optB88-vdW gives Ta2Pd (P4/nmm) a formation energy per atom of -0.26 eV/atom. HSE gives IrAu3 (Pm-3m) a formation energy per atom of 0.41 eV/atom. r²SCAN predicts that CaAl2O4 (P21/m) has a formation energy per atom of -3.31 eV/atom. Experiment gives CaAl2O4 (P21/c) a formation enthalpy of -2320 kJ/mol (298 K, thermochemical tables). r²SCAN+rVV10 gives Rh2WO7 (P21/c) a formation energy per atom of -1.46 eV/atom. r²SCAN+rVV10 predicts that AlSe (aluminum monoselenide) (P-6m2, no. 187) has a formation energy per atom of -0.82 eV/atom. HSE predicts that Pt₃PdCoNiSi₆ (Pm, no. 6) has a formation energy per atom of -0.59 eV/atom. r²SCAN gives Na(N₂H₄)₂(BH₄) (Cc, no. 9) a formation energy per atom of -0.19 eV/atom. r²SCAN+rVV10 gives NdPd₂Sn (Pnma, no. 62) (spin polarization neglected) a formation energy per atom of -0.88 eV/atom.